Values from experiment

| composition | volume of the unit cell [Å³], measured |
|---|---|
| Ca2Ge7O16 (P-4b2, 50 atoms per cell, 295 K, diffraction) | 596.2 |